{"formula": "cubic double perovskite GaSr2SbO6", "lab value": "GaSr2SbO6 (B-site ordered tetragonal double perovskite, I4/m): band gap 3.83 eV (powder, 300 K, diffuse reflectance)", "xc": "DFT-HSE06", "calculated Eg (direct) [eV]": 2.96, "calculated band gap in the presence of spin-orbit coupling [eV]": 2.96, "calculated min. direct gap (incl. SOC) [eV]": 2.96}
{"formula": "Heusler InCu2Ti", "sg": "#225", "xc": "DFT (LDA)", "electronic density of states near the Fermi level (within about 0.2 eV) [states/eV per atom]": 0.464, "Fermi-surface average of vF [10⁵ m/s]": 4.551}
{"formula": "Zr2MgScC", "sg": "#123", "xc": "DFT-r2SCAN", "zz component of the C electric-field-gradient tensor in its principal axis system [×10²¹ V/m²]": 0.61, "carbon electric field gradient (EFG) asymmetry parameter": 0.00}
{"formula": "Au2BaSiSeS3", "sg": "#1", "xc": "r²SCAN+rVV10", "mean Bader basin volume V_Bader of Ba [Å³]": 27.9, "mean Bader basin volume V_Bader of Au [Å³]": 26.0, "mean Bader basin volume V_Bader of Si [Å³]": 6.5, "mean Bader basin volume V_Bader of Se [Å³]": 30.0, "mean Bader basin volume V_Bader of S [Å³]": 27.2}
{"formula": "Co12Ba2Si7", "sg": "#174", "xc": "DFT-r2SCAN", "formation energy from the elements [eV/atom]": -0.14}
{"formula": "GaAuGe", "sg": "#186", "xc": "DFT-r2SCAN", "mean Bader basin volume V_Bader of Au [Å³]": 25.7, "mean Bader basin volume V_Bader of Ga [Å³]": 16.6, "mean Bader basin volume V_Bader of Ge [Å³]": 20.4}
{"formula": "SnMg4Se6", "sg": "#9", "case": "Sb atom occupying a Sn lattice site (SbSn), in the growth limit that most favours this defect", "xc": "r²SCAN+rVV10 with HSE06 band edges", "remark": "further charges may be stable", "formation energy with the Fermi level at midgap [eV]": 0.49}
{"formula": "Y2SnCl8", "sg": "C2/m", "xc": "r²SCAN+rVV10", "m* of holes at 27° from the c-axis [m_0]": 1.6, "mh* (∥ b) [m_0]": 4.9, "hole effective mass at 8° from [10−1] [m_0]": 7.2}
{"formula": "C17H11NO", "sg": "#2", "xc": "r²SCAN+rVV10", "modulus of rigidity [GPa]": 4.6, "Young's modulus E [GPa]": 12.4, "Poisson's ratio": 0.34, "density [g/cc]": 1.42, "bulk modulus of elasticity [GPa]": 12.3, "universal anisotropy index A^U": 6.8}
{"formula": "Al6PAs5", "sg": "#115", "case": "neutral Al vacancy (VAl) (site 2 of 3), 48-site supercell", "xc": "DFT-HSE06", "remark": "doubtful: the cell, or its vacuum, may be too small for this result", "calculated largest Eg near the Fermi energy [eV]": 1.473, "calculated energy separation between the highest filled and lowest empty states [eV]": 0.000}
{"formula": "ordered PbS0.4Se0.2Te0.4", "sg": "#12", "xc": "DFT-HSE06", "calculated direct gap Eg,dir [eV]": 0.967, "directional harmonic mean hole mass ⟨1/mh*⟩⁻¹ [m_0]": 0.162}
{"formula": "ScCu2Sn2", "sg": "I4/mmm", "xc": "DFT-r2SCAN", "closest Cu–Sn contact distance [Å]": 2.56, "closest Sc–Sn contact distance [Å]": 3.19}
{"formula": "InAlN2", "sg": "P3m1", "case": "+1% uniaxial strain along [0001]", "xc": "PET-MAD-S 1.6 (machine-learned potential)", "average lattice thermal conductivity at room temperature [W/m-K]": 98.17, "300 K lattice thermal conductivity (LTC) transverse to the c axis [W/m-K]": 106.8, "κph ∥ c at room temperature [W/m-K]": 81.01, "average κL at room temperature (isotopically pure) [W/m-K]": 99.21}
{"formula": "ordered BaHf0.5Zr0.5O3", "sg": "#225", "xc": "DFT-r2SCAN", "mean polar LO phonon energy [meV]": 68}
{"formula": "Co4FeHf", "sg": "#216", "xc": "DFT-r2SCAN", "K0 [GPa]": 190}
{"formula": "Zn7S2Se2Te3", "sg": "#12", "xc": "DFT-r2SCAN", "electronic density of states near the Fermi level (within about 0.4 eV) [states/eV per atom]": 0.180}
{"formula": "SiSe2 (silicon diselenide)", "sg": "#14", "case": "Mn atom occupying a Si lattice site (MnSi), at (0.12, 0.06, 0.12) on a 4e lattice site", "xc": "r²SCAN+rVV10 with HSE06 band edges", "no-phonon line energy for electron trapping by the defect in charge state 0 [eV]": 1.92, "relaxation energy for electron capture in charge state 0 [eV]": 0.42, "average vibrational quantum for electron capture by a centre of charge 0 [meV]": 27, "lower bound on the Huang–Rhys factor S for electron capture in charge state 0": 15.6, "luminescence peak if a centre of charge 0 captures an electron radiatively [eV]": 1.50}
{"formula": "WCrGaO6", "sg": "#102", "xc": "r²SCAN+U", "number of electrons in occupied 5d states per W atom": 2.9, "occupied W 5d band center relative to the valence band maximum [eV]": -5.11, "number of electrons in occupied 2p states per O atom": 4.9, "occupied O 2p band center relative to the valence band maximum [eV]": -3.42}
{"formula": "AgNi4Y2Ge3", "sg": "#115", "xc": "DFT-r2SCAN", "worst-axis ρ0λ [×10⁻¹⁶ Ω m²]": 16.4}
{"formula": "BaZrGe2O7", "sg": "C2", "case": "holes", "xc": "r²SCAN with spin–orbit coupling", "absolute Seebeck coefficient S(T = 900 K) at doping level N = 1e+18 cm⁻³ [μV K⁻¹]": 826, "absolute Seebeck coefficient S(T = 900 K) at doping level N = 1e+19 cm⁻³ [μV K⁻¹]": 628, "absolute Seebeck coefficient S(T = 900 K) at doping level N = 1e+20 cm⁻³ [μV K⁻¹]": 429, "absolute Seebeck coefficient S(T = 900 K) at doping level N = 1e+21 cm⁻³ [μV K⁻¹]": 233}
{"formula": "hexagonal yttrium oxide", "sg": "#164", "lab value": "Y2O3 (Ia-3): bulk modulus 146 GPa (powder, equation of state)", "xc": "DFT-r2SCAN", "K0 [GPa]": 151}
{"formula": "C10H14N3O8P", "sg": "#2", "xc": "r²SCAN+rVV10", "conduction-band effective mass at 10° from [111] [m_0]": 27, "conduction-band effective mass at 14° from [1−10] [m_0]": 47}
{"formula": "IrFe2Si", "sg": "#99", "xc": "DFT-r2SCAN", "reflectance at 450 nm [%]": 47, "reflectance at 550 nm [%]": 56, "reflectance at 633 nm [%]": 61, "reflectance at 650 nm [%]": 62}
{"formula": "Bi3O2S3", "sg": "#139", "case": "O vacancy (VO)", "xc": "DFT-HSE06", "ε(+2/+1) − Ev [eV]": 0.84, "Ec − ε(+2/+1) [eV]": 0.00, "ε(+1/0) − Ev [eV]": 0.84, "Ec − ε(+1/0) [eV]": 0.00}
{"formula": "ScY3Ca3S8", "sg": "#166", "xc": "DFT-r2SCAN", "reflectance at 450 nm [%]": 13, "reflectance at 550 nm [%]": 10, "reflectance at 633 nm [%]": 6, "reflectance at 650 nm [%]": 6}
{"formula": "Pt2Nd2O7", "sg": "#227", "xc": "GW (G0W0 from r²SCAN)", "remark": "4f levels left out", "calculated band-gap energy [eV]": 2.63}
{"formula": "NpLa2Rb3Te6", "sg": "#12", "xc": "r²SCAN+rVV10", "net magnetic moment μ [μ_B/atom]": 0.33}
{"formula": "IrP2 (iridium diphosphide)", "sg": "#14", "xc": "r²SCAN with spin–orbit coupling", "remark": "The undoped crystal's own electrons and holes change the coefficient by 10 μV/K or more up to 10¹⁹ per cm³ at 900 K, and the second set's often at heavier doping and lower temperature too. Those values hang on the gap, and on giving electrons and holes the same relaxation time. r2SCAN usually makes a gap too narrow. HSE06 gives these bands a gap of 1.17 eV", "electrical conductivity per relaxation time σ/τ of the undoped material at 600 K [×10¹⁸ per Ω m s]": 0.0049, "electrical conductivity per relaxation time σ/τ of the undoped material at 900 K [×10¹⁸ per Ω m s]": 0.10}
{"formula": "Cs4PtAs2", "sg": "R-3m", "xc": "r²SCAN+rVV10", "energy above the convex hull [meV atom⁻¹]": 4, "atomization energy per atom [eV/atom]": 2.73, "density [g/cc]": 4.79, "DFT+SOC formation energy [eV/atom]": -0.529}
{"formula": "VMoCr2", "sg": "Fm-3m", "xc": "DFT-r2SCAN", "reflectance at 450 nm [%]": 59, "reflectance at 550 nm [%]": 61, "reflectance at 633 nm [%]": 57, "reflectance at 650 nm [%]": 56}
{"formula": "Bi2CaSe4", "sg": "#62", "xc": "DFT-r2SCAN", "modulus of rigidity [GPa]": 17, "Young's modulus E [GPa]": 46}
{"formula": "TeO2", "sg": "Pmc21", "case": "electrons", "xc": "r²SCAN with spin–orbit coupling", "absolute Seebeck coefficient S(T = 900 K) at doping level N = 1e+18 cm⁻³ [μV K⁻¹]": -760, "absolute Seebeck coefficient S(T = 900 K) at doping level N = 1e+19 cm⁻³ [μV K⁻¹]": -562, "absolute Seebeck coefficient S(T = 900 K) at doping level N = 1e+20 cm⁻³ [μV K⁻¹]": -364, "absolute Seebeck coefficient S(T = 900 K) at doping level N = 1e+21 cm⁻³ [μV K⁻¹]": -176}